Simulation summary

Within DFT (r2SCAN), Ag2Sr2F7 (space group No. 12) is found to have a volume of 21 Å³ per atom.

Y on the Sr site (Y(Sr)) in matlockite-type SrClF (in the growth limit that most favours this defect) was studied in r²SCAN with HSE06 band edges (remark: further charges may be stable), where its formation energy with Fermi level in mid gap equals -1.48 eV.

Within DFT (r2SCAN), Co2TiHfSb2 (space group No. 6) is found to have a gap slope with pressure of 4.9 meV/GPa, a computed gap slope with log volume of -0.75 eV, a computed least direct gap slope with log volume of -1.36 eV and a hydrostatic bulk modulus of 153 GPa.

Within DFT (PBEsol), chalcopyrite AlAgS2 is found to have a volume of 21 Å³ per atom. In experiments on AlAgS2 (I-42d), the volume is 20.80 Å³/atom (diffraction).

Within r²SCAN+rVV10 shifted to the HSE06 gap, C2H5CdN3O5S (space group P-1) is found to have a refractive index at 589 nm (at 52° from c) of 1.52, a refractive index at 589 nm (at 40° from a) of 1.65 and a refractive index at 589 nm (at 50° from c) of 1.68.

Within DFT (r2SCAN), the Ca4SrO5 (31-2) surface (space group No. 12) (top layer Ca4SrO5, then Ca4SrO5, from the bulk band edges) is found to have a surface ionization energy of 4.2 eV.

AuCu3O2 (space group No. 214) (temperature: 600, bands: hse06, carriers: electrons, doping: 19) was studied in strained cells' stresses (r²SCAN+U), where its longitudinal modulus, as AMSET was given it equals 125 GPa.

Within r²SCAN+rVV10, C3H7N3O5 (space group No. 15) is found to have an electron mass (along b) of 2.0 m_e, an electron mass (at 8° from c) of 7.5 m_e and an electron mass (at 8° from the normal to the bc plane) of 31 m_e.

IrK2Rb2O4 (space group No. 12) was studied in DFT (r2SCAN), where its Curie Weiss temperature equals -11 K.

Within hybrid DFT (HSE06), Co4La2Sr2Ba4O15 (space group No. 9) is found to have a computed band gap of 3.1 eV.

Al3In2RhY3 (space group No. 189) was studied in DFT (r2SCAN), where its colour CIELAB (L*) equals 76, its colour CIELAB (a*) equals 3, its colour CIELAB (b*) equals 5 and its colour CIELAB (C*) equals 6.

Al2InF9 (space group No. 150) was studied in DFT (r2SCAN), where its largest longitudinal e equals 0.33 C/m², its largest longitudinal d equals 3.1 pC/N, its largest shear d equals 6.3 pC/N, its size of hydrostatic d equals 0.0 pC/N, its largest longitudinal g equals 67.2 mV m/N and its largest thickness coupling k2 equals 4.3 %.

NaLu(SeO4)2 (space group C2/m) was studied in DFT (r2SCAN), where its computed band gap equals 4.3 eV.

the NbNaS2 (10-14) surface (space group No. 194) (top layer S, then S and Na2Nb2) was studied in DFT (r2SCAN), where its tensile surface stress averaged over directions equals 0.9 N/m.

Mg9Sc2La (space group No. 166) was studied in DFT (r2SCAN), where its energy of formation equals 0.0 eV per atom.

Within r²SCAN with HSE06 band edges, a Ca-on-Ba antisite (Ca(Ba)) in CaBa2TeO6 (space group No. 225) is found to have an emission width at 300 K (hole capture at charge -2) of 0.73 eV.

L12 Zn3Mn (space group No. 221) was studied in DFT (r2SCAN), where its strongest Raman line efficiency equals 0 ×10⁻⁹ per cm per sr and its total Raman efficiency equals 0 ×10⁻⁹ per cm per sr.

Within optB86b-vdW, Ca3SiF2 (space group No. 63) (remark: doubtful) is found to have a mean electron mass of 0.54 electron masses.

C on the N site (C(N)) in Al7BN8 (space group No. 8) (Wyckoff position 2a at (0.42, 0, 0.67), chemical potentials most favourable to the defect) was studied in r²SCAN with HSE06 band edges (remark: further charges may be stable), where its formation energy with Fermi level at valence band top (charge +3) equals -1.27 eV, its formation energy with Fermi level at valence band top (charge +2) equals -0.57 eV, its formation energy with Fermi level at valence band top (charge +1) equals 0.72 eV, its formation energy with Fermi level at valence band top (charge 0) equals 1.95 eV and its formation energy with Fermi level at valence band top (charge -1) equals 4.00 eV.

Within hybrid DFT (HSE06), Fe5Co3 (space group I4/mmm) is found to have a computed band gap of 0.0 eV.

AgAuSc (space group No. 107) was studied in hybrid DFT (HSE06), where its energy of formation equals -0.6 eV per atom.

Within optB88-vdW, Ba2CuZn (space group R3m) (at 4.5 GPa) is found to have a density of states within about 0.2 eV of the Fermi level of 0.856 states/eV per atom and a mean Fermi velocity of 3.561 10⁵ m/s.

CuAlTe2(110) on top of La2Hf2O7(110) was studied in r²SCAN+rVV10 with HSE06 band edges, where its valence offset (film less substrate) equals 2.52 eV and its conduction offset (film less substrate) equals -1.27 eV.

Within DFT (r2SCAN), MgBa2 (space group No. 123) is found to have a bulk modulus of 12 GPa.